Computed values

At the PET-OMat-S (machine-learned potential) level, YMoN3 (yttrium molybdenum nitride) (Ama2, No. 40) ((010) biaxial strain, ε = -1.5%) shows a V/N of 14.6 A^3/atom.
According to r²SCAN, Hg2STe (P3m1) has a V/N of 30.6 A^3/atom.
According to rigid-ion Morse (force field), Mg4ZrSnO8 (magnesium zirconium tin oxide) (P2/m, No. 10) has a V/N of 11.4 A^3/atom.
At the r²SCAN level, SiO2 (Ia-3d) shows a V/N of 14.4 A^3/atom. As measured, SiO2 (P3221) has a volume of 12.55 Å³/atom (diffraction).